Values from experiment

- CsCdF3 (cubic perovskite, Pm-3m, Z = 1): unit cell volume (experimental) 89.02 Å³
- Sm2Ti2O7 (cubic pyrochlore, Fd-3m, Z = 8, 300 K, neutron powder diffraction): unit cell volume (experimental) 1074 Å³
- BaBiO3 (cubic double perovskite, Fm-3m, 40 atoms per cell, 873 K, neutron powder diffraction): unit cell volume (experimental) 674.2 Å³
- V2P2O9 (Pca21, Z = 8, diffraction): unit cell volume (experimental) 1231 Å³
- Rb2Zn3P4O14 (P21, Z = 2, diffraction): unit cell volume (experimental) 686.8 Å³
- Ca2ThSi8O20 (I422, 62 atoms per cell, diffraction): unit cell volume (experimental) 833.9 Å³
- KBr (Fm-3m, 8 atoms per cell, diffraction): unit cell volume (experimental) 285.5 Å³
- Cs5Hg19 (I4/m, 48 atoms per cell): unit cell volume (experimental) 1507 Å³
- Ca (bcc, Im-3m, 2 atoms per cell, high-temperature form, stable above 428 C): unit cell volume (experimental) 89.73 Å³
- FeTe2 (Pnnm, 6 atoms per cell): unit cell volume (experimental) 128 Å³
- NiAs2O4 (PbPb2O4 type, P42/mbc, 28 atoms per cell): unit cell volume (experimental) 382.3 Å³
- LaZn5 (D2d, P6/mmm, Z = 1): unit cell volume (experimental) 108.7 Å³